PBEsol ΔSCF, scaled to measurement gives Sr2AlH4I3 in No. 4 an energy of the first 4f→5d absorption band of Ce³⁺ of 2.95 eV and a Ce³⁺ 5d → 4f emission band position of 2.51 eV. PBEsol ΔSCF, scaled to measurement predicts that BaLaBrF4 in R3m has an energy of the first 4f→5d absorption band of Ce³⁺ of 4.67 eV and a Ce³⁺ 5d → 4f emission band position of 4.22 eV.